Simulation summary

CuMg2GaS4 (Pmn21), (100) surface; r²SCAN+rVV10; surface energy σ: 0.69 J/m2
tetragonal Ba2Rh3IrSn4 (P-4m2); r²SCAN; R at λ = 450 nm: 46 %; R at λ = 550 nm: 56 %; R at λ = 633 nm: 51 %; R at λ = 650 nm: 51 %
V3TiRh2 (P4mm); PET-OMat-S (machine-learned potential) (remark: without LO-TO splitting); highest phonon wavenumber at q = 0 (without LO–TO splitting): 335 cm⁻¹
tetragonal barium triselenide (BaSe3) (P-42_1m), temperature: 300, grain: 20; GGA-PBEsol; PBEsol phonon thermal conductivity in the c direction at 300 K from the Boltzmann transport equation: 1.12 W/mK; vs experimental value: thermal conductivity 1.07 W/(m K) (polycrystal, 295 K, total thermal conductivity of a semiconductor)
orthorhombic Rb2TlI3 (Immm), +0.75% biaxial strain in the (001) plane; HSE; minimum optical phonon frequency ω_min at the Γ point (imaginary modes negative): 10.56 cm⁻¹
cubic TiFe4In (F-43m); GGA-PBEsol (remark: doubtful); average DOS within approximately ±0.4 eV of the Fermi level: 0.795 states/eV per atom; near-E_F spin polarization: -5.78 %; maximum site-projected spin moment: 1.700 μ_B
Ca2Au4GaGe3 (P-4m2); GGA-PBEsol; average volume per atom: 20.0 Å³/atom
orthorhombic Ru5Pt3 (Cmm2), neutral missing ruthenium atom (v_Ru) (next to 5 Pt and 7 Ru), 32-atom cell; GGA-PBEsol; average DOS within approximately ±0.4 eV of the Fermi level: 1.153 states/eV per atom
monoclinic Mg2ScNbN4 (P2/m), electrons; HSE06+SOC; thermopower S with 1e+18 carriers/cm³ at 900 K: -540 μV/K; thermopower S with 1e+19 carriers/cm³ at 900 K: -351 μV/K; thermopower S with 1e+20 carriers/cm³ at 900 K: -174 μV/K
monoclinic CoTaSe2 (P2_1/c); r²SCAN+rVV10; Co-site V_zz: 8.11 ×10²¹ V/m²; Co quadrupolar asymmetry parameter η_Q: 0.58; magnitude of the Co quadrupole coupling constant: 82.4 MHz; highest-frequency Co NQR line: 17.0 MHz; Ta-site V_zz: 28.3 ×10²¹ V/m²; Ta quadrupolar asymmetry parameter η_Q: 0.61
tetragonal Sr2Ga3Al4Sn (P-4m2); r²SCAN; 4d-projected local density of states at the Fermi level per eV per strontium atom: 0.15; 4s-projected local density of states at the Fermi level per eV per gallium atom: 0.042; 4p-projected local density of states at the Fermi level per eV per gallium atom: 0.19; 3p-projected local density of states at the Fermi level per eV per aluminum atom: 0.15; 5s-projected local density of states at the Fermi level per eV per tin atom: 0.086; 5p-projected local density of states at the Fermi level per eV per tin atom: 0.17
orthorhombic CoNiB (Fmmm); AM05; average DOS within approximately ±0.4 eV of the Fermi level: 1.008 states/eV per atom; near-E_F spin polarization: -20.09 %; maximum site-projected spin moment: 0.643 μ_B
CsNdZnTe3 (Cmcm); r²SCAN+rVV10; electron effective mass m_n* (density of states): 0.90 m_e; 300 K effective density of conduction-band states N_C: 2.1e+19 cm^-3; energy of the next conduction band above the lowest one: 0.20 eV; effective mass of a hole (m*_h): 0.48 m_e; hole DOS mass m_dh: 0.82 m_e; N_V (300 K): 1.9e+19 cm^-3
tetragonal YNbSi (P4/nmm); r²SCAN; Si-site V_zz: -0.27 ×10²¹ V/m²; Si quadrupolar asymmetry parameter η_Q: 0.00
Cu3Ni2 (C2/m); HSE; average volume per atom: 11.3 Å³/atom
monoclinic NaHg2AcF8 (P2/m); HSE; calculated E_gap: 4.18 eV
trigonal TlNiIrCl6 (P312); HSE; calculated smallest direct band-gap energy E_g,dir: 3.39 eV; calculated band gap with SOC: 3.06 eV
orthorhombic BaLa2In2S7 (Pbam); revPBE; average volume per atom: 25.8 Å³/atom
monoclinic Sr2Ir2Zn3Ga (Cm); r²SCAN; elastic tensor component C44: 38.0 GPa; elastic tensor component C55: 23.0 GPa; elastic tensor component C66: 20.7 GPa; elastic tensor component C15: -4.2 GPa; elastic tensor component C25: 2.1 GPa; elastic tensor component C35: 3.4 GPa
ferroelectric LN (R3c); G0W0+BSE; E_b^exc of the direct-exciton ground state: 0.715 eV; energy of the first bright exciton: 5.090 eV; refractive index at 589 nm including excitonic effects: 2.292; vs experimental value: refractive index 2.214 (single crystal, at 633 nm)
Co3CuAl4 (P2/m), (110) surface, 11.5 Å film; MACE-MPA-0 (machine-learned potential); surface energy σ: 1.79 J/m2
huntite CaMg3(CO3)4; r²SCAN; elastic tensor component C11: 231 GPa; elastic tensor component C12: 99.0 GPa; elastic tensor component C13: 60.4 GPa; elastic tensor component C33: 136 GPa; elastic tensor component C44: 38.3 GPa; elastic tensor component C14: 23.3 GPa
monoclinic Ag2Mg3F8 (C2/m); r²SCAN; elastic tensor component C11: 87.5 GPa; elastic tensor component C12: 41.5 GPa; elastic tensor component C13: 54.3 GPa; elastic tensor component C22: 106 GPa; elastic tensor component C23: 49.5 GPa; elastic tensor component C33: 101 GPa
rhombohedral CdIn3Sb3Te (R3m); r²SCAN+rVV10; B_0: 44 GPa